Simulation summary

formula  symmetry  case  method  result  experiment
antifluorite beryllium carbide  -  +1.6% uniaxial strain along [111]  rSCAN  strain energy 2.403 meV per atom; uniaxial normal stress (compression negative) 7.087 GPa  -
CdO  Fm-3m  -  GGA-PBEsol  volume per atom 13.0 Å3/atom  volume 12.94 Å³/atom (diffraction)
B2 iron monosilicide  -  -  GGA-PBEsol  ΔE_f -0.62 eV atom⁻¹  FeSi (P213): formation enthalpy -80.3 kJ/mol (298 K)
Rh3H8  Cmmm, No. 65  -  r2SCAN meta-GGA  ΔE_f 0.18 eV atom⁻¹  -
lutetium nickel borocarbide(100) slab  I4/mmm, No. 139  5.1 Å film  r2SCAN meta-GGA  work function Φ 4.26 eV  -
Ca2Pb4Se3Br6  P-3m1, No. 164  -  HSE06 hybrid DFT  calculated band gap 1.36 eV  -
Ti5Be2B4  Cmmm  -  r2SCAN meta-GGA  ΔE_f -0.61 eV atom⁻¹  -
fluorite-type scandium dihydride  -  -  r2SCAN meta-GGA  volume per atom 9.0 Å3/atom  volume 9.12 Å³/atom (diffraction)
Ga2AlSbAs2  I-4m2  -  GGA-PBEsol  ΔE_f -0.26 eV atom⁻¹  -
B3 zinc(II) oxide  -  at 3 GPa  GGA-PBEsol  compression modulus 160 GPa  ZnO (P63mc) at ambient pressure: bulk modulus 144.7 GPa (optical interferometry)
PbSnF6  R-3, No. 148  -  r2SCAN meta-GGA  ρ 6.78 g cm⁻³; cohesive energy (E_coh) 4.10 eV atom⁻¹  -
AuCrSe2  P63/mmc  -  HSE06 hybrid DFT  calculated E_g^dir 2.04 eV  -
Se  P-3m1  -  GGA-PBE  ρ 5.00 g cm⁻³; signed distance to the hull of all other phases (positive above) 172 meV per atom; cohesive energy (E_coh) 2.46 eV atom⁻¹  Se (P3121): cohesive energy 227.1 kJ/mol (standard enthalpy of atomisation); Se (phase not stated): density 4.79 g/cm³ (one of several solid forms)
graphite (C)  P63/mmc  sheet, 4 layers  rev-vdW-DF2  cleaving energy 0.39 J/m^2  -
scandium aluminate  P6_3/mmc, No. 194  -  r2SCAN meta-GGA  net magnetization 0.00 μ_B/atom  -
RuCuAl2  P4/mmm, No. 123  -  GGA-PBEsol  DOS near E_F (about ±0.2 eV) 0.303 states/eV per atom; mean magnitude of the group velocity on the Fermi surface 6.471 10⁵ m/s; G_Hill 91.27 GPa; E_Hill 232.6 GPa; elastic tensor component C11 267.6 GPa; elastic tensor component C12 127.1 GPa  -